PbSnI6 (space group R3), two-dimensional crystal, 2-layer slab by PET-OMAD-S+D3(BJ) (machine-learned potential) -> cleavage energy E_cl 0.40 J/m2
MgHgSe2 (space group R3m), under biaxial strain of +2% in the (10-10) plane, other dimensions fixed by PBEsol -> E(ε) − E(0) 7.252 meV atom⁻¹, half-trace of the in-plane stress tensor (compression negative) 1.979 GPa
Bi2InS4I (space group C2/m) by r²SCAN, of the electrons alone -> birefringence 0.524, refraction index 3.013
KNaB10C2 (space group P4/nmm) by r2SCAN (remark: without LO-TO splitting) -> maximum zone-center phonon frequency (no LO-TO splitting) 1324 cm-1
InAlPSb (space group P3m1), +0.75% isotropic strain within the (11-20) plane by PET-OMAD-S (machine-learned potential) -> lowest optical phonon frequency at Γ (imaginary shown as negative) 47.43 cm-1
B-type yttria, temperature: 300 by Boltzmann equation in r²SCAN -> Tr(κ_L)/3 (r2SCAN, T = 300 K) 4.5 W m-1 K-1, 300 K lattice thermal conductivity (LTC) in the lowest-κ direction from r2SCAN Boltzmann transport calculations 3.96 W m-1 K-1, anisotropy factor κ_lat(max)/κ_lat(min) at T = 300 K from the BTE with the r2SCAN meta-GGA 1.32, average phonon linewidth-to-frequency ratio at 300 K from the Boltzmann transport equation with r2SCAN 3.7 %, ratio of coherence conductivity κ_c to total lattice thermal conductivity κ_L at 300 K (BTE with the r2SCAN functional) 13 %; vs observed: Y2O3 (Ia-3): thermal conductivity = 13.5 W/(m K) (approximate value)
NaRhO2 (space group R-3m), in the CuRhO2 lattice by PBEsol -> lowest optical phonon frequency at Γ (imaginary shown as negative) -202.1 cm-1
CrSn2TaO6 (space group R3) by r²SCAN+rVV10 -> density 6.07 g/cm^3, energy relative to competing phases 46 meV atom⁻¹, cohesive energy of the solid 5.88 eV atom⁻¹
SrCaPb (space group Pnma), share: 15 by HSE06 with 15% exact exchange -> HSE06 gap at a Fock exchange fraction of 15% 0.51 eV
Me2HSiOMe at 200 °C by B3LYP-D3(BJ) -> oxide-surface transition-state energy 0.85 eV, reaction energy E_rxn on the oxide substrate -0.28 eV
Gd4BiAuO4 (space group Cmmm) by r2SCAN -> magnetization M 0.00 μB per atom
CrU2N3 (space group Immm) by r2SCAN (remark: the crystal is unstable) -> −ΔE_rxn with H2O(s) 2.25 eV per molecule
matlockite PbFCl by PBE (remark: doubtful) -> direction-averaged hole mass m_h (harmonic mean) 1.514 mₑ
Na2Au2PbGe (space group Cm) by PBE+D3(BJ) -> near-Fermi-level density of states (DOS, window half-width ≈ 0.2 eV) 0.279 states/eV per atom
cubic dicalcium stannide by PBE -> computed band gap 0.66 eV; vs observed: Ca2Sn (Pnma): band gap = 0.9 eV (298 K, from conductivity slope or optical absorption edge, not stated which)
Li5NiN2 (space group P-3m1) by PBE -> density 2.30 g/cm^3, energy relative to competing phases 12 meV atom⁻¹, cohesive energy of the solid 3.27 eV atom⁻¹, DOS at E_F 0.29 per eV per atom
NiAs-type IrSn (space group P63/mmc), +0.8% biaxial strain in the (0001) plane by PBEsol -> (ρλ)_ab 9.858 10⁻¹⁶ Ω m², ρ_0λ along c 13.97 10⁻¹⁶ Ω m², E(ε) − E(0) 1.901 meV atom⁻¹, half-trace of the in-plane stress tensor (compression negative) 1.910 GPa
half-Heusler ScNiSb by LDA -> V/N 17.6 Å³/atom
Ti2AlN (space group P6_3/mmc) by r2SCAN -> density 4.35 g/cm^3, energy relative to competing phases -41 meV atom⁻¹, cohesive energy of the solid 5.73 eV atom⁻¹, DOS at E_F 0.46 per eV per atom; vs observed: density = 4.31 g/cm³ (hexagonal H phase, 298 K, calculated from lattice parameters)
BaYInTe3 (space group C2/m) by PBE -> magnetization M 0.00 μB per atom
ω-titanium, -0.5% isotropic strain within the (0001) plane by PET-OMat-S (machine-learned potential) -> lowest optical phonon frequency at Γ (imaginary shown as negative) 93.30 cm-1
Ba4SeS3 (space group Pm-3m) by PBE+D3(BJ) -> average electron effective mass 0.39 mₑ
HfTaC2 (space group R-3m) by r²SCAN with the coupling to phonons -> r2SCAN Sommerfeld coefficient 3.95 mJ/(mol K²)
CsZnScTe3 (space group Cmcm) by r2SCAN -> magnetization M 0.00 μB per atom
Li2SmCuAs2 (space group P6_3mc) by r2SCAN -> density 5.52 g/cm^3, energy relative to competing phases 19 meV atom⁻¹
PbBr2 (space group Cmce), sheet, 2 layers by rev-vdW-DF2 -> cleavage energy E_cl 0.16 J/m2
YNiPb (space group Pnma) by r2SCAN -> V/N 21.1 Å³/atom
Os2TaGa (space group Fm-3m) by r2SCAN -> density 17.59 g/cm^3, cohesive energy of the solid 7.15 eV atom⁻¹, DOS at E_F 0.035 per eV per atom
InAlAs2 (space group R3m) by r²SCAN+rVV10 with independent particles and r²SCAN+rVV10's gap -> ε_∞ (IPA) 10.06, spread of the absorption onset energy E_onset between polarisations 0.27 eV
Ti3RhB4 (space group Pmmm) by PBE -> shear modulus G 184 GPa, E 437 GPa
crystal of GaSb grown at anion share 0.62 and a temperature of 400 °C, with zinc doping of 10^18.16 per cm³ by VASP (PBEsol) (remark: in holes, at the solubility limit) -> log10 of the maximum achievable doping in cm⁻³ 20.52
lithium ferrite (space group P6_3mc) by r²SCAN+U -> V/N 10.3 Å³/atom; vs observed: LiFe5O8 (P4332): volume = 10.28 Å³/atom (diffraction)